Compound; Symmetry; System; observed; Theory; Volume [Å³/atom]
InSc3B2N6; Amm2; -; -; PBEsol; 10.4
Au2KRbF8; I-4; -; -; r2SCAN; 16.7
PdSrO3; Cmcm; -; -; LDA; 11.7
GaPt6Ni8; P-1; -; -; r2SCAN; 12.8
Nb4V2C3; P-3m1; -; -; PET-OMAD-S (machine-learned potential); 12.8
PbS2; P-3m1; -; -; r²SCAN+rVV10; 24.3
NiHf2Ge; P21/m; -; -; r2SCAN; 17.3
MnCaB4; P4/mmm; -; -; r2SCAN; 10.8
Ga6Cs; Pm-3m; -; -; r2SCAN; 30.9
CoFeLa2Ge4; Amm2; -; -; r2SCAN; 19.8
indium(III) bromide (InBr3); R-3; -; InBr3 (C2/m): volume 30.33 Å³/atom (diffraction); r²SCAN+rVV10; 30.8
CsCmS2; R-3m; -; -; r²SCAN+rVV10; 29.9
Y2WN4; Fddd; -; -; PBEsol; 14.6
FeSr2O3Br; P4/nmm; -; volume 16.72 Å³/atom (diffraction); rev-vdW-DF2; 16.7
CO2; Pnma; at 0.5 GPa; CO2 (Pa-3) at ambient pressure: volume 14.82 Å³/atom (150 K, diffraction); r²SCAN+D3(BJ); 13.1
La2Sn5Ge; I4mm; -; -; r2SCAN; 27.1